BaPd8O16 (Pc) / DFT (r2SCAN) / energy above the hull (EAH) 0.0 meV/atom / atomization energy per atom 3.94 eV per atom / density of states at the Fermi energy 0.32 per eV per atom / Sommerfeld parameter γ from the bare DOS at E_F 18.8 mJ/(mol K²) / mass per unit volume 6.66 g cm⁻³
Sr4PdZn3 (Pmm2) / DFT (r2SCAN) / energy above the hull (EAH) 0.0 meV/atom / atomization energy per atom 2.29 eV per atom / density of states at the Fermi energy 0.70 per eV per atom / Sommerfeld parameter γ from the bare DOS at E_F 13.20 mJ/(mol K²) / mass per unit volume 4.47 g cm⁻³
MoNi2 (P6/mmm) / DFT-PBEsol / third-law entropy at 298.15 K 85.47 J/(mol K)
Ni2ZnSi2 (P-3m1) / r2SCAN, quasi-harmonic to first order, at constant pressure, with the electrons' part, if any / C_p(300 K) from r2SCAN 114.5 J/(mol K)
YNiRhGa2 (P4/nmm) / DFT (r2SCAN) / energy above the hull (EAH) 2 meV/atom / atomization energy per atom 4.74 eV per atom / density of states at the Fermi energy 0.49 per eV per atom / Sommerfeld parameter γ from the bare DOS at E_F 5.85 mJ/(mol K²) / mass per unit volume 7.74 g cm⁻³
Sr2ZnBiN (P21/m) / r2SCAN+rVV10 / constant-volume heat capacity (Cv, 50 K) 49.0 J/(mol K) / constant-volume heat capacity (Cv, 100 K) 85.0 J/(mol K) / constant-volume heat capacity (Cv, 200 K) 108.0 J/(mol K) / constant-volume heat capacity (Cv, 298 K) 115.5 J/(mol K) / constant-volume heat capacity (Cv, 600 K) 122.0 J/(mol K) / constant-volume heat capacity (Cv, 1000 K) 123.5 J/(mol K)
Pd3Pt3In (P63/m) / DFT (r2SCAN) / energy above the hull (EAH) 88 meV/atom / atomization energy per atom 4.75 eV per atom / density of states at the Fermi energy 1.33 per eV per atom / Sommerfeld parameter γ from the bare DOS at E_F 21.98 mJ/(mol K²) / mass per unit volume 15.36 g cm⁻³ / E_form (SOC) -0.204 eV per atom
Y(CN2)F (Cmcm) / DFT (r2SCAN) / S_vib at 50 K 4.0 J/(mol K) / S_vib at 100 K 19.5 J/(mol K) / S_vib at 200 K 56.5 J/(mol K) / S_vib at 298 K 88.5 J/(mol K) / S_vib at 600 K 157.0 J/(mol K) / S_vib at 1000 K 214.0 J/(mol K)
c-boron arsenide (BAs) / DFT-PBEsol / mean linear expansion coefficient α at 300 K 3.974 ppm/°C / mean Gruneisen parameter ⟨γ⟩ (300 K) 0.805 / Cp (300 K) 34.38 J/(mol K) / third-law entropy at 298.15 K 31.54 J/(mol K) [measured: linear thermal expansion coefficient = 4.2 10⁻⁶/K (zinc blende, 300 to 773 K, powder XRD), Grüneisen parameter = 0.82 (295 K, from measured expansion), heat capacity = 34.98 J/(mol K) (300 K, handbook value), standard entropy = 31.5 J/(mol K) (298 K)]
SrV4O9 (P4/n) / harmonic phonons in HSE06 (with PBEsol+U's Born charges) / vibrational contribution to the entropy at T = 298 K at the HSE06 level 259 J/(mol K) / C_V (298 K, harmonic, HSE06) 253 J/(mol K) / high-to-low edge ratio of the lowest-lying vibrational band gap with the HSE06 hybrid functional (1 for a gapless spectrum) 1.41 / highest Γ-point phonon frequency without LO-TO splitting (HSE06) 1082 cm⁻¹ / largest imaginary phonon frequency (HSE06, given as negative, 0 if none) 0 cm⁻¹ / HSE06 frequency of the softest zone-centre optic mode (negative when imaginary) 99 cm⁻¹
Sc3Ni4Ge4 (Immm) / DFT (r2SCAN) / energy above the hull (EAH) 82 meV/atom / atomization energy per atom 4.88 eV per atom / density of states at the Fermi energy 0.47 per eV per atom / Sommerfeld parameter γ from the bare DOS at E_F 12.1 mJ/(mol K²) / mass per unit volume 6.54 g cm⁻³
Sr2OTe (P4/nmm) / DFT-PBEsol / lowest ω_opt(Γ) (< 0 if imaginary) 47.62 cm⁻¹ / mean linear expansion coefficient α at 300 K 13.90 ppm/°C / linear thermal expansion coefficient perpendicular to the c axis at 300 K 13.98 ppm/°C / linear thermal expansion coefficient parallel to the c axis at 300 K 13.75 ppm/°C / mean Gruneisen parameter ⟨γ⟩ (300 K) 1.342 / Cp (300 K) 94.76 J/(mol K)